PtTe<sub>3</sub> (#123) was studied in DFT-PBEsol, where its formation energy equals 0.07 eV/atom. Within SevenNet-0 (machine-learned potential), NaZnAsO4 (I-4) is found to have a formation energy of -1.57 eV/atom. YCuSe<sub>2</sub> (#10) was studied in PET-OMat-S (machine-learned potential), where its formation energy equals -1.23 eV/atom. Cs2NbV3F12 (R-3m) was studied in r²SCAN+U, where its formation energy equals -3.12 eV/atom. KEuBeF6 (P21/m) was studied in DFT (r2SCAN), where its formation energy equals -3.67 eV/atom. BeZn3S4 (P-43m) was studied in MACE-MPA-0+D3(BJ) (machine-learned potential), where its formation energy equals -0.93 eV/atom. D022 VPt3 (I4/mmm) was studied in DFT-PBEsol, where its formation energy equals -0.48 eV/atom. Measurements on it find a formation enthalpy of -110 kJ/mol (direct synthesis calorimetry at 1473 K). La2Pd2Pt4Si (I4/mmm) was studied in DFT (r2SCAN), where its formation energy equals -1.01 eV/atom. Cd3Zn4Te7 (R3m) was studied in r²SCAN+D3(BJ) (remark: doubtful: it includes the strain energy of another functional's geometry), where its formation energy equals -0.51 eV/atom. Within DFT (r2SCAN), Ca<sub>5</sub>MgGa<sub>4</sub> (#123) is found to have a formation energy of -0.40 eV/atom. Within PET-OMAD-S (machine-learned potential), Mo2PtPd3 (Pmm2) is found to have a formation energy of -0.22 eV/atom. Within DFT (r2SCAN), Mn<sub>2</sub>PtAl (#139) is found to have a formation energy of -0.52 eV/atom. Within DFT (r2SCAN), MgHfNiZn (#216) is found to have a formation energy of -0.25 eV/atom. Within DFT (r2SCAN), Ta<sub>3</sub>W (#8) is found to have a formation energy of -0.03 eV/atom. CoZr<sub>2</sub>GeTe<sub>2</sub> (#115) was studied in DFT (r2SCAN), where its formation energy equals -0.64 eV/atom. Sc<sub>5</sub>Au<sub>4</sub>Ga (#123) was studied in DFT (r2SCAN), where its formation energy equals -0.82 eV/atom. BaMgAl (C2/m) was studied in DFT (r2SCAN), where its formation energy equals -0.12 eV/atom. Within DFT-PBEsol, YbFe<sub>2</sub>O<sub>4</sub> (#166) is found to have a formation energy of -1.87 eV/atom. Within DFT (LDA), Heusler Ru<sub>2</sub>TiSn (#225) is found to have a formation energy of -0.58 eV/atom. ZrV4Mo (F-43m) was studied in DFT (r2SCAN), where its formation energy equals 0.02 eV/atom. Within DFT (r2SCAN), La(CN<sub>2</sub>)Cl (#11) is found to have a formation energy of -1.47 eV/atom. Within DFT (r2SCAN), Cu<sub>5</sub>Al<sub>2</sub>Si (#55) is found to have a formation energy of -0.12 eV/atom. MnBr<sub>2</sub> (#164) was studied in DFT (r2SCAN), where its formation energy equals -1.24 eV/atom. Experimentally, MnBr2 (P-3m1) has a formation enthalpy of -384.9 kJ/mol (hexagonal, 298 K). Within r²SCAN+rVV10, AgHBr3 (P-1) is found to have a formation energy of -0.25 eV/atom. SrCo<sub>2</sub>Al<sub>9</sub> (#191) was studied in DFT (r2SCAN), where its formation energy equals -0.40 eV/atom. Within MS1, HfTa<sub>2</sub>Ru<sub>3</sub> (#123) is found to have a formation energy of -0.49 eV/atom. RuWP<sub>2</sub> (#194) was studied in SOGGA, where its formation energy equals -0.49 eV/atom. Within DFT (r2SCAN), CeNpO<sub>2</sub>Te (#107) is found to have a formation energy of -3.07 eV/atom. Within r²SCAN+rVV10, Cs<sub>4</sub>SnS<sub>4</sub> (#137) is found to have a formation energy of -1.28 eV/atom. Within r²SCAN+rVV10, C<sub>10</sub>H<sub>10</sub>Br<sub>2</sub>Cl<sub>4</sub>CuN<sub>2</sub> (#2) is found to have a formation energy of -0.21 eV/atom. Cr2MoCo (Fm-3m) was studied in AM05 (remark: doubtful: it includes the strain energy of another functional's geometry), where its formation energy equals 0.18 eV/atom. SrPdGa<sub>3</sub> (#107) was studied in DFT (r2SCAN), where its formation energy equals -0.63 eV/atom.